formula & symmetry & system & method & remark & result & lab value \\
\hline
Rh2VGa & I4/mmm & - & r2SCAN & - & formation energy relative to the convex hull 0.0 meV per atom; cohesive energy 5.22 eV per atom; total density of states (TDOS) at EF 0.39 per eV per atom; Sommerfeld constant without mass enhancement 3.68 mJ/(mol K²); density 9.99 g/cc & - \\
Co3 Mo1 & Pm-3m & - & PBEsol+DMFT & - & Sommerfeld coefficient γ 18.472 mJ/(mol K²) & - \\
Co1 In1 La3 & P6_3/mmc & - & r2SCAN & - & formation energy relative to the convex hull 1 meV per atom; cohesive energy 4.12 eV per atom; total density of states (TDOS) at EF 0.71 per eV per atom; Sommerfeld constant without mass enhancement 8.35 mJ/(mol K²); density 6.88 g/cc & - \\
Al7 Co2 Fe2 & C2/m & - & PBEsol+DMFT at 600 K with a fixed double counting & - & smaller of the magnetic-ion shares of the valence and conduction band edge states in DMFT, taken as 0 when no gap exists or a wide band sets it 0.00 %; electronic heat capacity coefficient by DMFT 40.0 mJ/(mol K²) & - \\
CaLa5Bi6 & C2/m & - & r²SCAN+rVV10 & - & formation energy relative to the convex hull 35 meV per atom; cohesive energy 4.43 eV per atom; total density of states (TDOS) at EF 0.38 per eV per atom; Sommerfeld constant without mass enhancement 10.7 mJ/(mol K²); density 7.63 g/cc; formation energy with SOC -1.224 eV per atom & - \\
niobium dioxide (NbO2) & P2_1/c & - & r2SCAN & - & constant-volume heat capacity (Cv, 50 K) 4.8 J/(mol K); constant-volume heat capacity (Cv, 100 K) 18.3 J/(mol K); constant-volume heat capacity (Cv, 200 K) 43.2 J/(mol K); constant-volume heat capacity (Cv, 298 K) 56.7 J/(mol K); constant-volume heat capacity (Cv, 600 K) 69.3 J/(mol K); constant-volume heat capacity (Cv, 1000 K) 72.9 J/(mol K) & NbO2 (I41/a): heat capacity 57.53 J/(mol K) (298 K) \\
Be1 Cd1 S1 Se1 & Pmm2 & - & r2SCAN & - & lowest ω_opt(Γ) (< 0 if imaginary) 84.85 cm⁻¹; average linear CTE at 300 K 7.016 ×10⁻⁶ K⁻¹; mode-averaged Grüneisen parameter at T = 300 K 0.843; heat capacity at constant pressure (300 K) 87.96 J/(mol K); entropy at 298.15 K 116.36 J/(mol K) & - \\
WCo & P4/mmm & - & r2SCAN & - & entropy at 298.15 K 61.74 J/(mol K) & - \\
Pd1 Ta1 & P4/mmm & - & PBEsol+DMFT & - & Sommerfeld coefficient γ 3.558 mJ/(mol K²) & - \\
amorphous Hf71Zr11Lu10Al8 oxide & - & - & r²SCAN+rVV10 & a learned potential made the glass & lattice vibrational entropy at 300 K 2.44 k_B per atom; phonon zero-point energy 68.0 meV per atom & - \\
MgTi2O5 & C2/c & - & a learned potential, harmonic, at constant volume, without any electrons' part, on a structure that the potential relaxed and DFT didn't & - & harmonic heat capacity at 298 K by a learned potential 144.0 J/(mol K) & MgTi2O5 (Cmcm): heat capacity 146.86 J/(mol K) (298 K, low-temperature calorimetry) \\
Mg3 Sc5 & Cmmm & - & r2SCAN & - & formation energy relative to the convex hull 51 meV per atom; cohesive energy 3.14 eV per atom; total density of states (TDOS) at EF 1.11 per eV per atom; Sommerfeld constant without mass enhancement 20.88 mJ/(mol K²); density 2.59 g/cc & - \\
Li4Sr2PbGe & Pmm2 & - & r2SCAN & - & formation energy relative to the convex hull 7 meV per atom; cohesive energy 2.57 eV per atom; total density of states (TDOS) at EF 0.11 per eV per atom; Sommerfeld constant without mass enhancement 2.00 mJ/(mol K²); density 4.01 g/cc; formation energy with SOC -0.505 eV per atom & - \\
Al4 Cu1 Mn3 & P4/mmm & - & r2SCAN & - & formation energy relative to the convex hull 1 meV per atom; cohesive energy 3.80 eV per atom; total density of states (TDOS) at EF 0.33 per eV per atom; Sommerfeld constant without mass enhancement 6.32 mJ/(mol K²); density 5.13 g/cc & - \\
As4 Mn1 & C2/m & - & r2SCAN & - & formation energy relative to the convex hull 76 meV per atom; cohesive energy 3.04 eV per atom; total density of states (TDOS) at EF 0.40 per eV per atom; Sommerfeld constant without mass enhancement 4.75 mJ/(mol K²); density 5.54 g/cc & - \\
Hf2MoIr & Fm-3m & - & r2SCAN & - & formation energy relative to the convex hull 12 meV per atom; cohesive energy 7.01 eV per atom; total density of states (TDOS) at EF 0.85 per eV per atom; Sommerfeld constant without mass enhancement 7.96 mJ/(mol K²); density 15.34 g/cc; formation energy with SOC -0.652 eV per atom & - \\
TiMo4Ga2 & Pmm2 & - & PET-MAD, harmonic, at constant volume, on a structure that the potential relaxed and DFT didn't & - & harmonic heat capacity at 298 K by a learned potential 162.4 J/(mol K) & - \\
CuMnO2 & C2/m & - & harmonic phonons in HSE06 (with PBEsol+U's Born charges) & - & lattice vibrational entropy at 298 K from HSE06 harmonic phonons 84.4 J/(mol K); CV (298 K, harmonic, HSE06) 76.8 J/(mol K); first phononic band gap edge ratio ω_top/ω_bottom from HSE06 (1 when there is no gap) 1; highest zone-centre mode wavenumber from HSE06 neglecting LO/TO splitting 711 cm⁻¹; HSE06 imaginary soft-mode frequency (most negative value, 0 if none) 0 cm⁻¹; HSE06 frequency of the softest zone-centre optic mode (negative when imaginary) 123 cm⁻¹ & highest zone-centre phonon 688.7 cm⁻¹ (powder, Raman scattering) \\
Cu3 Fe1 Pd12 & P4/mmm & - & r2SCAN & - & formation energy relative to the convex hull 20 meV per atom; cohesive energy 4.18 eV per atom; total density of states (TDOS) at EF 0.95 per eV per atom; Sommerfeld constant without mass enhancement 35.7 mJ/(mol K²); density 11.14 g/cc & - \\
NiSnSb & Pmn21 & - & r²SCAN, harmonic, at constant volume & - & harmonic phonon specific heat Cph at 298 K using the r2SCAN functional 71.7 J/(mol K) & - \\
Cr1 Rh6 Zn1 & P4/mmm & - & r2SCAN & - & formation energy relative to the convex hull 34 meV per atom; cohesive energy 4.85 eV per atom; total density of states (TDOS) at EF 1.07 per eV per atom; Sommerfeld constant without mass enhancement 20.16 mJ/(mol K²); density 11.24 g/cc & - \\
tetragonal SrCuO2 & - & -0.75% strain applied along the [001] axis & PBEsol+DMFT & - & Sommerfeld coefficient γ 2.828 mJ/(mol K²) & - \\
τ-boride Ta2Co21B6 & - & - & PBEsol+DMFT at 600 K with a fixed double counting & - & smaller of the magnetic-ion shares of the valence and conduction band edge states in DMFT, taken as 0 when no gap exists or a wide band sets it 0.00 %; electronic heat capacity coefficient by DMFT 237.2 mJ/(mol K²) & - \\
Ag1 Cu2 F8 Sn1 & C2/m & - & r²SCAN+U & - & formation energy relative to the convex hull 106 meV per atom; total density of states (TDOS) at EF 0.51 per eV per atom; Sommerfeld constant without mass enhancement 14.5 mJ/(mol K²); density 4.97 g/cc; formation energy with SOC -1.968 eV per atom & - \\
Ba1 Co4 O12 Sb2 & I4/m & - & r²SCAN+U & - & vibrational contribution to the entropy at 50 K 17 J/(mol K); vibrational contribution to the entropy at 100 K 63 J/(mol K); vibrational contribution to the entropy at 200 K 179 J/(mol K); vibrational contribution to the entropy at 298 K 294 J/(mol K); vibrational contribution to the entropy at 600 K 564 J/(mol K); vibrational contribution to the entropy at 1000 K 790 J/(mol K) & - \\
SrPtGa & P213 & - & r2SCAN & - & formation energy relative to the convex hull 0.0 meV per atom; cohesive energy 4.36 eV per atom; total density of states (TDOS) at EF 0.42 per eV per atom; Sommerfeld constant without mass enhancement 2.97 mJ/(mol K²); density 7.77 g/cc; formation energy with SOC -0.894 eV per atom & - \\
CuCr2O4 & I41/amd & element: Cu & r²SCAN+U, harmonic & - & first phononic bandgap edge ratio f_upper/f_lower from r2SCAN+U (1 when there is no gap) 1; vibrational zero-point energy at the r2SCAN+U level 72.9 meV per atom; phonon entropy at 298 K calculated with r²SCAN+U 114.8 J/(mol K); r2SCAN+U copper phonon band center 152 cm⁻¹; Cu mean force constant ⟨F⟩ from r2SCAN+U 115 N/m; one-dimensional root-mean-square displacement of copper at 0 K from r2SCAN+U 0.0488 angstrom & standard entropy 129.8 J/(mol K) (298 K) \\
Al2 Ge1 Li2 Si1 & P-4m2 & - & PBEsol & - & average linear CTE at 300 K 12.31 ×10⁻⁶ K⁻¹; mode-averaged Grüneisen parameter at T = 300 K 1.145; heat capacity at constant pressure (300 K) 130.20 J/(mol K); entropy at 298.15 K 134.22 J/(mol K) & - \\
Mg3BN3 & P4/mmm & - & PET-OMAD-S (machine-learned potential) & - & entropy at 298.15 K 106.05 J/(mol K) & - \\
Cu1 La4 Ni2 & Cc & - & r2SCAN & - & formation energy relative to the convex hull 37 meV per atom; cohesive energy 4.31 eV per atom; total density of states (TDOS) at EF 0.81 per eV per atom; Sommerfeld constant without mass enhancement 13.37 mJ/(mol K²); density 6.82 g/cc & - \\
Ca4NiAu & C2/c & - & r2SCAN & - & formation energy relative to the convex hull 64 meV per atom; cohesive energy 3.05 eV per atom; total density of states (TDOS) at EF 0.56 per eV per atom; Sommerfeld constant without mass enhancement 7.86 mJ/(mol K²); density 4.04 g/cc; formation energy with SOC -0.320 eV per atom & - \\
LaYNi3 & Cmcm & - & r2SCAN & - & formation energy relative to the convex hull 23 meV per atom; cohesive energy 4.71 eV per atom; total density of states (TDOS) at EF 0.83 per eV per atom; Sommerfeld constant without mass enhancement 9.80 mJ/(mol K²); density 6.90 g/cc & - \\